Within HSE06, cubic perovskite CuLaO₃ is found to have an average volume per atom of 11.3 Å³/atom. In the lab, CuLaO3 (P4/mmm) shows a volume of 11.59 Å³/atom (diffraction). intermetallic RhAgCu₄ (space group #123) was studied in r2SCAN, where its E_form equals 0.08 eV/atom.